tetragonal lanthanum iron osmium silicide LaFeOsSi<sub>2</sub> [I-4m2]
functional: DFT (r2SCAN)
largest local moment: 2.33 Bohr magnetons
J<sub>s</sub>: 0.00 T
unsigned degree of spin polarisation at E<sub>F</sub>: 0.00 %
energy advantage of parallel spin alignment over the best alternative arrangement: -63 meV per magnetic atom

orthorhombic intermetallic ReCoNi<sub>2</sub> [Cmcm]
functional: DFT (r2SCAN)
largest local moment: 1.58 Bohr magnetons
J<sub>s</sub>: 0.00 T
unsigned degree of spin polarisation at E<sub>F</sub>: 0.00 %
energy advantage of parallel spin alignment over the best alternative arrangement: -48 meV per magnetic atom

TiTaO4 [P-421m]
functional: r2SCAN+U
largest local moment: 0.69 Bohr magnetons
J<sub>s</sub>: 0.00 T
energy advantage of parallel spin alignment over the best alternative arrangement: -3 meV per magnetic atom

orthorhombic intermetallic EuCo<sub>5</sub> [Cmcm]
functional: DFT (r2SCAN)
largest local moment: 6.80 Bohr magnetons
J<sub>s</sub>: 0.22 T
unsigned degree of spin polarisation at E<sub>F</sub>: 50 %
energy advantage of parallel spin alignment over the best alternative arrangement: -52 meV per magnetic atom

Li3Cr2VO6 [C2/m]
functional: r2SCAN+U
largest local moment: 2.41 Bohr magnetons
J<sub>s</sub>: 0.00 T
energy advantage of parallel spin alignment over the best alternative arrangement: -50 meV per magnetic atom

LaFe2AsN [Cmcm]
functional: DFT (r2SCAN)
largest local moment: 2.60 Bohr magnetons
J<sub>s</sub>: 0.00 T
unsigned degree of spin polarisation at E<sub>F</sub>: 0.00 %
energy advantage of parallel spin alignment over the best alternative arrangement: -99 meV per magnetic atom
experiment: ordered moment = 1.7 μB (for Fe, neutron powder diffraction at 300 K)

trigonal zirconium cobalt arsenide Zr<sub>16</sub>Co<sub>2</sub>As<sub>17</sub> [P-3m1]
functional: DFT (r2SCAN)
remark: the magnetic order is undecided
largest local moment: 0.35 Bohr magnetons
J<sub>s</sub>: 0.00 T
unsigned degree of spin polarisation at E<sub>F</sub>: 0.00 %
energy advantage of parallel spin alignment over the best alternative arrangement: -1 meV per magnetic atom

L10 RhTi
functional: r2SCAN+rVV10
remark: the magnetic order is undecided
largest local moment: 0.27 Bohr magnetons
J<sub>s</sub>: 0.00 T
unsigned degree of spin polarisation at E<sub>F</sub>: 0.00 %
energy advantage of parallel spin alignment over the best alternative arrangement: -2 meV per magnetic atom

CuAsF5 [P21]
functional: r2SCAN+rVV10
largest local moment: 0.73 Bohr magnetons
J<sub>s</sub>: 0.00 T
energy advantage of parallel spin alignment over the best alternative arrangement: -28 meV per magnetic atom

tetragonal lanthanum iron rhodium silicide La<sub>2</sub>FeRhSi<sub>2</sub> [P-4m2]
functional: DFT (r2SCAN)
largest local moment: 2.31 Bohr magnetons
J<sub>s</sub>: 0.00 T
unsigned degree of spin polarisation at E<sub>F</sub>: 0.00 %
energy advantage of parallel spin alignment over the best alternative arrangement: -21 meV per magnetic atom

trigonal copper niobium nitride CuNb<sub>10</sub>N<sub>12</sub> [P-31m]
functional: DFT (r2SCAN)
remark: the magnetic order is undecided
largest local moment: 0.20 Bohr magnetons
J<sub>s</sub>: 0.07 T
unsigned degree of spin polarisation at E<sub>F</sub>: 2 %
energy advantage of parallel spin alignment over the best alternative arrangement: 1.6 meV per magnetic atom

orthorhombic calcium rhodium oxide Ca<sub>2</sub>RhO<sub>3</sub> [Immm]
functional: DFT (r2SCAN)
remark: the magnetic order is undecided
largest local moment: 0.61 Bohr magnetons
J<sub>s</sub>: 0.15 T
unsigned degree of spin polarisation at E<sub>F</sub>: 78 %
energy advantage of parallel spin alignment over the best alternative arrangement: -1 meV per magnetic atom

hexagonal intermetallic LaHg<sub>2</sub> [P6/mmm]
functional: r2SCAN+rVV10
largest local moment: 0.14 Bohr magnetons
J<sub>s</sub>: 0.04 T
unsigned degree of spin polarisation at E<sub>F</sub>: 25 %
energy advantage of parallel spin alignment over the best alternative arrangement: 8 meV per magnetic atom

tetragonal intermetallic CoPd<sub>3</sub>Zn<sub>4</sub> [I4/mmm]
functional: DFT (r2SCAN)
largest local moment: 1.76 Bohr magnetons
J<sub>s</sub>: 0.00 T
unsigned degree of spin polarisation at E<sub>F</sub>: 0.00 %
energy advantage of parallel spin alignment over the best alternative arrangement: -35 meV per magnetic atom

rhombohedral manganese vanadium sulfide MnV<sub>2</sub>S<sub>3</sub> [R-3c]
functional: DFT (r2SCAN)
largest local moment: 4.16 Bohr magnetons
J<sub>s</sub>: 0.00 T
energy advantage of parallel spin alignment over the best alternative arrangement: -257 meV per magnetic atom

Ti4Mn2SiC5 [P63/mmc]
functional: DFT (r2SCAN)
largest local moment: 1.93 Bohr magnetons
J<sub>s</sub>: 0.00 T
unsigned degree of spin polarisation at E<sub>F</sub>: 0.00 %
energy advantage of parallel spin alignment over the best alternative arrangement: -22 meV per magnetic atom

tetragonal intermetallic Y<sub>4</sub>Mg<sub>3</sub>Zn [P4/mmm]
functional: DFT (r2SCAN)
remark: the magnetic order is undecided
largest local moment: 0.12 Bohr magnetons
J<sub>s</sub>: 0.02 T
unsigned degree of spin polarisation at E<sub>F</sub>: 5 %

tetragonal FeSi<sub>2</sub> (iron disilicide) [P4/mmm]
functional: DFT (r2SCAN)
remark: the magnetic order is undecided
largest local moment: 0.18 Bohr magnetons
J<sub>s</sub>: 0.05 T
unsigned degree of spin polarisation at E<sub>F</sub>: 73 %
energy advantage of parallel spin alignment over the best alternative arrangement: 0.0 meV per magnetic atom

Ga2RuO6 [Pbcn]
functional: DFT (r2SCAN)
largest local moment: 0.98 Bohr magnetons
J<sub>s</sub>: 0.00 T
unsigned degree of spin polarisation at E<sub>F</sub>: 0.00 %
energy advantage of parallel spin alignment over the best alternative arrangement: -19 meV per magnetic atom

rhombohedral niobium manganese gallium carbide NbMn<sub>4</sub>Ga<sub>2</sub>C<sub>3</sub> [R-3m]
functional: DFT (r2SCAN)
largest local moment: 2.43 Bohr magnetons
J<sub>s</sub>: 0.07 T
unsigned degree of spin polarisation at E<sub>F</sub>: 10 %
energy advantage of parallel spin alignment over the best alternative arrangement: -26 meV per magnetic atom

rhombohedral copper cobalt fluoride CuCoF<sub>3</sub> [R-3c]
functional: r2SCAN+U
largest local moment: 2.64 Bohr magnetons
J<sub>s</sub>: 0.00 T
energy advantage of parallel spin alignment over the best alternative arrangement: -21 meV per magnetic atom

tetragonal intermetallic ThFe<sub>4</sub>Al<sub>8</sub> [I4/mmm]
functional: DFT (r2SCAN)
largest local moment: 2.12 Bohr magnetons
J<sub>s</sub>: 0.00 T
unsigned degree of spin polarisation at E<sub>F</sub>: 0.00 %
energy advantage of parallel spin alignment over the best alternative arrangement: -19 meV per magnetic atom
experiment: ordered moment = 1 μB (powder, for Fe, 1.5 K, neutron diffraction)

Y3FeAl3Si2 [P-62m]
functional: DFT (r2SCAN)
largest local moment: 2.17 Bohr magnetons
J<sub>s</sub>: 0.00 T
unsigned degree of spin polarisation at E<sub>F</sub>: 0.00 %
energy advantage of parallel spin alignment over the best alternative arrangement: -225 meV per magnetic atom

hexagonal molybdenum nickel phosphide MoNi<sub>4</sub>P [P-62m]
functional: DFT (r2SCAN)
largest local moment: 0.73 Bohr magnetons
J<sub>s</sub>: 0.49 T
unsigned degree of spin polarisation at E<sub>F</sub>: 37 %
energy advantage of parallel spin alignment over the best alternative arrangement: 25 meV per magnetic atom

orthorhombic intermetallic CePtZn [Pnma]
functional: r2SCAN+rVV10
remark: the magnetic order is undecided
largest local moment: 0.86 Bohr magnetons
J<sub>s</sub>: 0.19 T
unsigned degree of spin polarisation at E<sub>F</sub>: 55 %
energy advantage of parallel spin alignment over the best alternative arrangement: 0.0 meV per magnetic atom

gamma-lithium iron dioxide
functional: r2SCAN+U
largest local moment: 3.96 Bohr magnetons
J<sub>s</sub>: 0.00 T
energy advantage of parallel spin alignment over the best alternative arrangement: -176 meV per magnetic atom
experiment: ordered moment = 4.5 μB (tetragonal, for Fe, 77 K)

PaFeSn [F-43m]
functional: DFT (r2SCAN)
largest local moment: 1.74 Bohr magnetons
J<sub>s</sub>: 0.18 T
unsigned degree of spin polarisation at E<sub>F</sub>: 100 %
energy advantage of parallel spin alignment over the best alternative arrangement: 6 meV per magnetic atom

tetragonal intermetallic FePt<sub>4</sub> [I4/m]
functional: DFT (r2SCAN)
largest local moment: 3.46 Bohr magnetons
J<sub>s</sub>: 0.75 T
unsigned degree of spin polarisation at E<sub>F</sub>: 58 %
energy advantage of parallel spin alignment over the best alternative arrangement: 73 meV per magnetic atom

monoclinic nickel vanadium oxide Ni<sub>2</sub>V<sub>4</sub>O<sub>9</sub> [Cc]
functional: DFT (r2SCAN)
largest local moment: 1.55 Bohr magnetons
J<sub>s</sub>: 0.16 T
energy advantage of parallel spin alignment over the best alternative arrangement: -42 meV per magnetic atom

WBO4 [I41/amd]
functional: DFT (r2SCAN)
largest local moment: 0.43 Bohr magnetons
J<sub>s</sub>: 0.00 T
energy advantage of parallel spin alignment over the best alternative arrangement: -84 meV per magnetic atom

Magnéli phase V5O9 [P-1]
functional: DFT (r2SCAN)
largest local moment: 1.29 Bohr magnetons
J<sub>s</sub>: 0.584 T
energy advantage of parallel spin alignment over the best alternative arrangement: 18 meV per magnetic atom

orthorhombic lithium iron iodide Li<sub>2</sub>FeI<sub>4</sub> [Pnma]
functional: DFT (r2SCAN)
largest local moment: 3.45 Bohr magnetons
J<sub>s</sub>: 0.00 T
energy advantage of parallel spin alignment over the best alternative arrangement: -20 meV per magnetic atom